{"compound": "UPdCu₄", "space_group": "F4̄3m", "method": "r2SCAN0", "remark": "doubtful", "theoretical lowest direct bandgap [eV]": 1.356}
{"compound": "LiCd₂GaTe₄", "space_group": "I4̄2m", "method": "HSE06 hybrid DFT", "theoretical lowest direct bandgap [eV]": 2.171, "orientationally averaged effective hole mass (harmonic average) [m₀]": 0.310}
{"compound": "layered LiCoO2", "space_group": "R-3m", "method": "DFT-LDA", "theoretical lowest direct bandgap [eV]": 0.950}
{"compound": "BaPb3Te4", "space_group": "Cmmm", "method": "MS0", "theoretical lowest direct bandgap [eV]": 1.120}
{"compound": "scheelite-type barium tungsten oxide", "space_group": "I4₁/a", "system": "-1% isotropic strain within the (100) plane", "method": "r2SCAN meta-GGA", "theoretical lowest direct bandgap [eV]": 5.133}
{"compound": "AgInOS", "space_group": "P21/c", "method": "HSE03", "theoretical lowest direct bandgap [eV]": 0.986, "optical transition energy (median) [eV]": 5.416}
{"compound": "Sc₃AsTe₃", "space_group": "P2₁/m", "system": "(010)-oriented surface, 7.9 Å slab", "method": "r2SCAN meta-GGA", "theoretical lowest direct bandgap [eV]": 0.772}
{"compound": "IrN2", "space_group": "P21/c", "system": "+1.2% biaxial strain in the (010) plane", "method": "HSE06 hybrid DFT", "theoretical lowest direct bandgap [eV]": 1.736, "energy difference ΔE with respect to the unstrained lattice [meV per atom]": 7.846, "mean in-plane stress σ_∥ (positive = tensile) [GPa]": 11.40}
{"compound": "CaPtO₃", "space_group": "Cmcm", "method": "r2SCAN meta-GGA", "theoretical lowest direct bandgap [eV]": 1.672}
{"compound": "C7H10Se5", "space_group": "P1", "method": "BEEF-vdW", "theoretical lowest direct bandgap [eV]": 1.621}
{"compound": "BaLaAuS₂Se", "space_group": "Cmcm", "method": "r2SCAN meta-GGA", "theoretical lowest direct bandgap [eV]": 2.065}
{"compound": "Mg₃VO₄", "space_group": "P2/c", "method": "HISS", "theoretical lowest direct bandgap [eV]": 4.787, "maximum atom-resolved spin moment [μ_B]": 2.397}
{"compound": "ordered Cs₀.₅K₀.₅AuCl₄", "space_group": "C2", "system": "sheared by +4.5% between the [010] and [001] axes", "method": "HSE06 hybrid DFT", "theoretical lowest direct bandgap [eV]": 3.333, "energy difference ΔE with respect to the unstrained lattice [meV per atom]": 1.122, "τ_shear [GPa]": 0.248}
{"compound": "dilithium peroxide", "space_group": "Pnma", "method": "DFT-LDA", "theoretical lowest direct bandgap [eV]": 2.892, "observed": "LiO (P63/mmc): optical gap 3.0 eV (powder, 295 K, UV/Vis diffuse reflectance)"}
{"compound": "InSbSe₃", "space_group": "Cc", "method": "DFT-LDA", "theoretical lowest direct bandgap [eV]": 1.007, "observed": "InSbSe3 (Pnma): band gap 0.92 eV (optical measurement)"}
{"compound": "galena (PbS)", "space_group": "Fm-3m", "method": "HSE06 hybrid DFT", "theoretical lowest direct bandgap [eV]": 0.864, "observed": "smallest direct gap 0.41 eV (rocksalt, 300 K, direct)"}
{"compound": "RbNaTlBi", "system": "(11-20) film, about 11 Å thick (on the ordered crystal's own axes), with In for the outermost Na", "method": "HSE06 hybrid DFT", "theoretical lowest direct bandgap [eV]": 0.753}
{"compound": "calcium wolframate", "space_group": "I4₁/a", "system": "+1.5% uniaxial strain parallel to [001]", "method": "GW (G₀W₀@PBE)", "theoretical lowest direct bandgap [eV]": 6.090}
{"compound": "C₉H₆FeO₈", "space_group": "P1̄", "system": "at a pressure of 0.5 GPa", "method": "r2SCAN+rVV10", "theoretical lowest direct bandgap [eV]": 2.568}
{"compound": "Ga₃Al₃P₂Sb₄", "space_group": "Cm", "method": "revM11", "theoretical lowest direct bandgap [eV]": 4.888}
{"compound": "Mg2NF", "space_group": "I41/amd", "system": "at 5 GPa", "method": "HSE06 hybrid DFT", "theoretical lowest direct bandgap [eV]": 3.845}
{"compound": "CaSnF₆", "space_group": "Fm3̄m", "method": "DFT (PBEsol)", "theoretical lowest direct bandgap [eV]": 5.563}
{"compound": "strontium nitride chloride", "space_group": "P6₃/mmc", "method": "evGW@r2SCAN", "theoretical lowest direct bandgap [eV]": 3.634}
{"compound": "Mg₂AgInSe₄", "space_group": "I4̄2m", "system": "+0.75% isotropic strain within the (100) plane", "method": "DD-r2SCANH", "theoretical lowest direct bandgap [eV]": 2.644}
{"compound": "ordered Rb₂S₀.₅Se₀.₅", "space_group": "P4/mmm", "method": "DD-RSH-CAM", "theoretical lowest direct bandgap [eV]": 3.959}
{"compound": "CdGa2SiO6", "space_group": "P-3m1", "method": "HSE06+D3(BJ)", "theoretical lowest direct bandgap [eV]": 2.092}
{"compound": "GaPSSe₃", "space_group": "P1", "method": "r2SCANh", "theoretical lowest direct bandgap [eV]": 2.944}
{"compound": "SrPbMo₂O₈", "space_group": "I4̄", "method": "RS-DDH", "theoretical lowest direct bandgap [eV]": 5.330}
{"compound": "monoclinic GaTe", "space_group": "C2/m", "method": "HSE06+D3(BJ)", "theoretical lowest direct bandgap [eV]": 1.576, "observed": "band gap 1.8 eV (layered, 0 K)"}
{"compound": "Na₂BePbP₂", "space_group": "P3m1", "system": "-2% isotropic strain within the (0001) plane", "method": "B1WC", "theoretical lowest direct bandgap [eV]": 1.163, "energy difference ΔE with respect to the unstrained lattice [meV per atom]": 8.244, "mean in-plane stress σ_∥ (positive = tensile) [GPa]": -3.017}
{"compound": "ZnAl₂GeN₄", "space_group": "I4̄2m", "method": "TASK", "theoretical lowest direct bandgap [eV]": 4.130}
{"compound": "Rb₃CuI₂", "space_group": "Immm", "method": "DFT (PBEsol)", "theoretical lowest direct bandgap [eV]": 2.391}